- MoCuAl2 (space group P4/mmm), In substituting for Al, 12.5% In: r²SCAN density of states within about 0.4 eV of the Fermi energy 0.387 states/eV per atom, spin polarization ratio near the Fermi energy 23.21 %, total spin magnetic moment of the cell 2.348 Bohr magnetons, largest atomic spin magnetic moment 0.526 Bohr magnetons
- A15 V3Au (space group Pm-3n), Ge substituting for V, 1 in 24: r²SCAN density of states within about 0.4 eV of the Fermi energy 1.219 states/eV per atom
- ZnAsP (space group R3m): SCAN+rVV10 density of states within about 0.4 eV of the Fermi energy 0.303 states/eV per atom
- tetragonal Cu4O3 (space group I4_1/amd, tetragonal): GGA-PBEsol density of states within about 0.4 eV of the Fermi energy 0.447 states/eV per atom, spin polarization ratio near the Fermi energy 3.63 %, largest atomic spin magnetic moment 0.244 Bohr magnetons [experiment: ordered moment 0.46 μB (single crystal, for Cu, single-crystal neutron diffraction)]
- Ca3YLu2Ni6 (space group Cmmm): HSE12 density of states within about 0.4 eV of the Fermi energy 0.420 states/eV per atom
- orthorhombic Al6PtRh5 (space group Cmmm, orthorhombic): MS0 density of states within about 0.4 eV of the Fermi energy 0.286 states/eV per atom
- tetragonal BaCu6Si2Sr (space group P-4m2, tetragonal), superlattice period 1 + 1: GGA-PBEsol density of states within about 0.4 eV of the Fermi energy 0.431 states/eV per atom, largest normal-mode wavenumber at the simulation cell's Brillouin-zone center 337.3 cm^-1
- Ti5TaCo6 (space group Cmmm): r²SCAN+rVV10 density of states within about 0.4 eV of the Fermi energy 0.673 states/eV per atom, spin polarization ratio near the Fermi energy 69.16 %, largest atomic spin magnetic moment 1.434 Bohr magnetons
- Ag3Cu4 (space group Fmmm): r²SCAN (remark: doubtful) density of states within about 0.4 eV of the Fermi energy 0.297 states/eV per atom
- tetragonal Au2HfZr (space group P4mm, tetragonal), neutral Au-on-Hf antisite defect (Au_Hf), 32 atoms/cell: vdW-DF3-opt2 density of states within about 0.4 eV of the Fermi energy 0.602 states/eV per atom
- tetragonal AuCo4 (space group I4/m, tetragonal), collinear AFM, moments changing sign from one (001) plane to the next: GGA-PBEsol density of states within about 0.4 eV of the Fermi energy 2.361 states/eV per atom, largest atomic spin magnetic moment 0.000 Bohr magnetons, E − E(FM start) 244.2 meV per Co atom
- tetragonal CoSn2 (cobalt distannide) (space group I4/mcm, tetragonal), Pt substitutional on Co (Pt_Co), on 1 of 8 sublattice sites: GGA-PBEsol density of states within about 0.4 eV of the Fermi energy 0.509 states/eV per atom
- cubic AlCu2Ti (space group Fm-3m, cubic), Si substitutional on Al (Si_Al), on 1 of 8 sublattice sites: mBEEF density of states within about 0.4 eV of the Fermi energy 0.423 states/eV per atom
- tetragonal Ca2Ga4InZn3 (space group P-4m2, tetragonal): r²SCAN density of states within about 0.4 eV of the Fermi energy 0.288 states/eV per atom
- B2 LiMg (space group Pm-3m, cubic): LAK density of states within about 0.4 eV of the Fermi energy 0.378 states/eV per atom
- monoclinic Cd6S3Se4Sn (space group Cm, monoclinic): LDA density of states within about 0.4 eV of the Fermi energy 0.083 states/eV per atom